NbPO5 (Pna21, Z = 4, diffraction) by measurement -> unit cell volume 396 Å³
GeO2 (P3221, Z = 3, diffraction) by measurement -> unit cell volume 122 Å³
K2CuP2O7 (orthorhombic Pbnm, Pnma, 48 atoms per cell, Pbnm setting, powder X-ray diffraction) by measurement -> unit cell volume 722 Å³
Ca3B6Rh8 (Fmmm, Z = 4, diffraction) by measurement -> unit cell volume 909 Å³
Sr (hcp, P63/mmc, 2 atoms per cell, higher-temperature allotrope) by measurement -> unit cell volume 114 Å³
FeCr2O4 (spinel, Fd-3m, Z = 8) by measurement -> unit cell volume 588 Å³
BaNpO3 (cubic perovskite, Pm-3m, 5 atoms per cell) by measurement -> unit cell volume 83 Å³
Pr4CdNi (F-43m, Z = 16, Guinier powder X-ray diffraction) by measurement -> unit cell volume 2690 Å³
NiHg4 (bcc, Im-3m, 10 atoms per cell) by measurement -> unit cell volume 218 Å³
YAl3(BO3)4 (huntite-type trigonal, R32, hexagonal axes, Z = 3, 300 K, hexagonal setting, powder X-ray diffraction) by measurement -> unit cell volume 540 Å³
Na2Fe2Se2O (I4/mmm, 14 atoms per cell, 300 K, powder X-ray diffraction) by measurement -> unit cell volume 247 Å³
LaMnO3 (orthorhombic perovskite, O' phase, Pnma, Z = 4, 300 K, Pbnm setting, diffraction characterization) by measurement -> unit cell volume 245 Å³
C4H9NO6SeV (P-1, Z = 2, 100 K, diffraction) by measurement -> unit cell volume 456 Å³
ErAs (NaCl type, Fm-3m, Z = 4) by measurement -> unit cell volume 189 Å³
MoS2 (molybdenite type (C7), P63/mmc, 6 atoms per cell) by measurement -> unit cell volume 106 Å³
LuRu (Pm-3m, 2 atoms per cell, diffraction) by measurement -> unit cell volume 37 Å³
Ca11Re4O24 (I41, Z = 4, diffraction) by measurement -> unit cell volume 1970 Å³
TlBa2Ca2Cu3O9 (Tl-1223, P4/mmm, Z = 1) by measurement -> unit cell volume 230 Å³
Fe21W2C6 (D8_4 ordered, Fm-3m, 116 atoms per cell) by measurement -> unit cell volume 1170 Å³
LuMn6Sn6 (P6/mmm, 13 atoms per cell, powder X-ray diffraction) by measurement -> unit cell volume 236 Å³
Mn2B (CuAl2 type (C16), I4/mcm, Z = 4) by measurement -> unit cell volume 112 Å³
EuMn2Sb2 (P-3m1, 5 atoms per cell, X-ray diffraction) by measurement -> unit cell volume 140 Å³
AgC6O4N3H6 (P212121, Z = 4, 173 K, diffraction) by measurement -> unit cell volume 852 Å³
Gd2O3 (Ia-3, Z = 16, diffraction) by measurement -> unit cell volume 1260 Å³